Ti<sub>2</sub>TaGe in P4/mmm was studied in a learned potential, harmonic, on a structure that the potential relaxed and DFT didn't, where its frequency of the softest zone-centre optic mode with a machine-learning interatomic potential (negative when imaginary) equals 151 cm^-1, its ML-potential frequency of the top Gamma-point phonon excluding the LO shift equals 259 cm^-1, its lowest phonon frequency at cell-doubling wavevectors from a machine-learning potential (negative if imaginary) equals 85 cm^-1, its most negative phonon frequency (MLIP, 0 if no imaginary modes) equals 0 cm^-1, its upper limit of the phonon spectrum predicted by an ML potential equals 297 cm^-1 and its first moment of the normalised phonon DOS from a machine-learned potential equals 189 cm^-1.

NbIr in P4/mmm was studied in PBEsol, where its cell volume per atom equals 15.6 Å3/atom. In experiments on it, the volume is 15.65 Å³/atom (diffraction).

KNa<sub>2</sub>BN<sub>2</sub> in I4/mmm (at the lattice parameters of KAg<sub>2</sub>BN<sub>2</sub>) was studied in PBE+D3, where its calculated minimum direct band gap equals 2.376 eV.

α-MoB2 in P6/mmm was studied in PBE, where its density of states within about 0.2 eV of the Fermi energy equals 0.504 states/eV per atom and its mean Fermi speed equals 6.305 10⁵ m/s.

zinc telluride was studied in r2SCANh, where its calculated bandgap equals 2.34 eV. Experimentally, it has a band gap of 2.26 eV (298 K).

hcp yttrium (under biaxial strain of -0.75% in the (11-20) plane) was studied in PBE, where its cell volume per atom equals 32.7 Å3/atom. When unstrained Y (P63/mmc) is measured, the volume is 33.79 Å³/atom (diffraction).

BaLa2Cr2TiO9 in Cmmm was studied in PBEsol+DMFT at 600 K, paramagnetic, where its largest single-axis instantaneous local moment from dynamical mean-field theory equals 3.02 μ_B and its maximum single-axis long-lived local moment of the paramagnetic phase from DMFT equals 2.9 μ_B.

bismuth oxyselenide in I4/mmm (under biaxial strain of +1.5% in the (001) plane) was studied in PBEsol, where its calculated minimum direct band gap equals 1.228 eV.

A two-dimensional structure of antimony telluride in Pnma (layer count 3) was studied in PBE+D3(BJ), where its cleaving energy equals 0.54 J/m2.

Within r2SCAN+rVV10, BaGe<sub>2</sub>H in P4/nmm is found to have a crystal density of 5.46 g/cc, an E<sub>coh</sub> per atom of 3.63 eV atom⁻¹ and a density of states at the Fermi energy of 0.18 per eV per atom.

Within r2SCAN+rVV10, GaSn3F9 in R-3 is found to have a calculated min. direct gap of 4.11 eV.

YLi<sub>2</sub>B<sub>2</sub>C in I4/mmm was studied in r2SCAN (remark: without LO-TO splitting), where its highest phonon wavenumber at q = 0 (without LO–TO splitting) equals 1410 cm^-1.